CdIn2S4 (Fd-3m): calculated and measured properties

Highest zone-center phonon (calculated without LO-TO splitting)
- calculated, r2SCAN: 358 cm⁻¹
- calculated, PBEsol: 350.9 cm⁻¹
- calculated, PBE: 335.3 cm⁻¹
- experiment: 374 cm⁻¹ (spinel, 76 K, A1g, Raman)
- experiment: 366 cm⁻¹ (spinel, single crystal, Raman, A1g mode)

Debye temperature
- calculated, PBEsol: 257.9 K
- calculated, r2SCAN: 265 K
- calculated, PET-OMat-S (machine-learned potential): 250.4 K
- experiment: 480 K (200 K, calorimetric, effective value from heat capacity at this temperature)

Heat capacity at 300 K
- calculated, r2SCAN: 162.4 J/(K mol CdIn2S4)
- experiment: 166.8 J/(mol K) (heat capacity, 300 K)

Pressure slope of the gap
- calculated, r2SCAN: 83.4 meV/GPa
- experiment: 70 meV/GPa (roughly, at room temperature, by optical absorption, on a single crystal)

Thermal expansion at 300 K
- calculated, r2SCAN: 8.5 10⁻⁶/K
- experiment: 8.4 10⁻⁶/K (spinel, 298 K)

Density
- calculated, r2SCAN+rVV10: 4.86 g/cm³
- calculated, PBEsol: 4.883 g/cm³
- calculated, r2SCAN: 4.8 g/cm³
- calculated, HSE06: 4.81 g/cm³
- calculated, PBE: 4.667 g/cm³
- calculated, LDA: 5.01 g/cm³
- experiment: 4.93 g/cm³ (spinel)
- experiment: 5 g/cm³

Band gap
- calculated, r2SCAN0: 3.35 eV
- calculated, HSE06: 2.24 eV
- calculated, PBE: 1.04 eV
- calculated, r2SCAN: 1.76 eV
- calculated, AM05: 1.21 eV
- calculated, G₀W₀@HSE06, on the r2SCAN structure: 2.61 eV
- calculated, mBJ: 2.76 eV
- calculated, GW (G₀W₀@r2SCAN): 2.34 eV
- calculated, LAK, on the r2SCAN structure: 2.27 eV
- calculated, LDA: 1.05 eV
- calculated, CAM-B3LYP, on the r2SCAN structure: 4.74 eV
- calculated, PBE0: 2.91 eV
- calculated, r2SCANh, on the r2SCAN structure: 2.34 eV
- calculated, PBEsol: 1.17 eV
- experiment: 2.28 eV (spinel, 300 K, indirect, allowed, optical)
- experiment: 2.3 eV (thiospinel, powder, UV-vis/NIR diffuse reflectance)

Electron mass
- calculated, r2SCAN: 0.14 m_e
- calculated, BLYP: 0.114 m_e
- calculated, SCAN: 0.138 m_e
- calculated, LAK: 0.18 m_e
- calculated, MS2: 0.141 m_e
- calculated, r2SCAN+rVV10, without spin-orbit coupling, over all directions: 0.15 m_e
- calculated, optB88-vdW: 0.093 m_e
- calculated, PBEsol: 0.111 m_e
- calculated, PBE: 0.107 m_e
- calculated, LDA: 0.104 m_e
- calculated, mBJ: 0.211 m_e
- calculated, HSE06 with spin-orbit coupling where it matters, over all directions: 0.15 m_e
- calculated, revTPSS: 0.121 m_e
- calculated, WC: 0.093 m_e
- experiment: 0.18 m_e

Direct gap
- calculated, LDA: 1.31 eV
- calculated, G₀W₀@r2SCAN: 2.65 eV
- calculated, CAM-B3LYP, on the r2SCAN structure: 4.90 eV
- calculated, GW (G₀W₀@r2SCAN): 2.48 eV
- calculated, PBEsol: 1.30 eV
- calculated, WC: 0.97 eV
- calculated, LC-ωPBE, on the r2SCAN structure: 7.27 eV
- calculated, HSE06: 2.37 eV
- calculated, vdW-DF3-opt2: 1.16 eV
- calculated, HSE06+D3: 2.62 eV
- calculated, PBE: 1.15 eV
- calculated, PBE0: 3.04 eV
- calculated, revTPSS: 1.48 eV
- calculated, AM05: 1.32 eV
- experiment: 2.62 eV (smallest direct gap, 300 K, absorption)
- experiment: 2.5 eV (smallest direct gap, 300 K, reflectivity)
- experiment: 2.47 eV (smallest direct gap, 300 K, photovoltaic effect)

Bulk modulus
- calculated, r2SCAN+rVV10: 77 GPa
- calculated, PET-OMat-S (machine-learned potential): 63.14 GPa
- calculated, PBEsol: 72.49 GPa
- calculated, r2SCAN: 73.5 GPa
- experiment: 78 GPa (powder, high-pressure X-ray diffraction)